{"compound": "trigonal GeSi10C", "space_group": "P3m1, #156", "system": "-3% biaxial strain in (0001), no Poisson relaxation", "method": "SOGGA", "lowest ω_opt(Γ) (< 0 if imaginary) [cm⁻¹]": 58.45}
{"compound": "HfZr3O8", "space_group": "P1", "system": "interstitial H, in the growth that favours it most", "method": "r²SCAN with HSE06 band edges", "charge-state +1 formation energy (EF at the VB maximum) [eV]": -1.88, "charge-state -1 formation energy (EF at the VB maximum) [eV]": 5.87}
{"compound": "PtBi2S", "space_group": "R-3m", "method": "DFT-r2SCAN", "S 3p orbital occupancy per atom": 4.6, "band center ε_3p − EF of occupied S states [eV]": -3.19}
{"compound": "orthorhombic Sc2SrS4", "space_group": "Pnma, #62", "system": "temperature: 600 K", "method": "DFT-r2SCAN", "median mean free path of heat carriers [nm]": 11, "median group speed of heat-conducting phonon modes [km s⁻¹]": 3.0, "median phonon scattering time for heat-carrying modes [ps]": 3.2}
{"compound": "c-BP", "system": "uniaxially strained by -2.4% along [001]", "method": "GFN1-xTB (tight binding)", "calculated lowest direct band-gap energy E_dir [eV]": 2.877, "measured": "BP (F-43m): smallest direct gap = 4.25 eV (film, photo- and electroreflectance)"}
{"compound": "tetragonal Fe2SmC2", "space_group": "I4/mmm, #139", "method": "DFT-HSE06", "calculated VBM–CBM gap [eV]": 0.0}
{"compound": "tetragonal AgCdY10", "space_group": "I4/mmm, #139", "method": "DFT-PBEsol", "N(E) within ~0.4 eV of EF [states/eV per atom]": 1.395}
{"compound": "α-Sr2V2O7", "space_group": "P-1", "method": "DFT-r2SCAN", "highest infrared-active longitudinal optical mode frequency [cm⁻¹]": 970}